crystal  symmetry  case  experimental value  theory  result
rubidium dibromoiodide  No. 62  -  -  r2SCAN+rVV10 with independent particles and HSE06's gap  electronic permittivity by independent particles 4.50; Abbe number 7.2; spread of the onset of absorption between polarisations 0.16 eV; limiting solar efficiency of a film 500 nm thick 3.9 %; absorption coefficient at 589 nm 0.00 per μm
InSn2I5  I4/mcm  -  -  r2SCAN+rVV10 with independent particles and HSE06's gap  electronic permittivity by independent particles 7.81; spread of the onset of absorption between polarisations 0.14 eV; limiting solar efficiency of a film 30 nm thick 5.3 %; absorption coefficient at 589 nm 0.03 per μm
LiSbTe2  No. 166  gap: HSE06, wavelength: 589, thickness: 500  -  r2SCAN+rVV10 with independent particles and HSE06's gap  electronic permittivity by independent particles 18.51
RbNbB2O6  Pmn21  -  -  r2SCAN with independent particles and HSE06's gap  electronic permittivity by independent particles 3.10; Abbe number 33.2; spread of the onset of absorption between polarisations 0.10 eV; absorption coefficient at 589 nm 0.00 per μm
Cs2VOF5  No. 107  gap: HSE06, wavelength: 228, thickness: 500  -  r2SCAN with independent particles and HSE06's gap  electronic permittivity by independent particles 2.53
Zr2SnO5  No. 14  -  -  r2SCAN with independent particles and HSE06's gap  electronic permittivity by independent particles 5.38; Abbe number 12.8; spread of the onset of absorption between polarisations 0.02 eV; limiting solar efficiency of a film 500 nm thick 1.8 %; absorption coefficient at 589 nm 0.00 per μm
gamma-indium monoselenide  No. 160  gap: HSE06, wavelength: 589, thickness: 500  electronic permittivity = 7 (layered, along c, reflectivity)  r2SCAN+rVV10 with independent particles and HSE06's gap  electronic permittivity by independent particles 7.58
KAg2PS4  No. 121  gap: HSE06, wavelength: 1064, thickness: 500  -  r2SCAN with independent particles and HSE06's gap  electronic permittivity by independent particles 5.28
Zn2SnSiSb4  No. 82  -  -  r2SCAN with independent particles and r2SCAN's gap  electronic permittivity by independent particles 15.89; spread of the onset of absorption between polarisations 0.02 eV
MoSi2P4  No. 194  -  -  r2SCAN+rVV10 with independent particles and HSE06's gap  electronic permittivity by independent particles 12.84; spread of the onset of absorption between polarisations 0.57 eV; limiting solar efficiency of a film 500 nm thick 31.3 %; absorption coefficient at 589 nm 10.58 per μm
NaBaAs  No. 189  -  -  an independent-particle absorption spectrum (r2SCAN+rVV10, shifted to HSE06's gap)  electronic permittivity by independent particles 7.84; long-wave birefringence by independent particles 0.003; long-wave refractive index by independent particles 2.80; spread of the onset of absorption between polarisations 0.31 eV; theoretical height of the onset of absorption above the band gap 0.24 eV
BaCdSbH  No. 31  -  -  r2SCAN with independent particles and r2SCAN's gap  electronic permittivity by independent particles 10.28; spread of the onset of absorption between polarisations 0.14 eV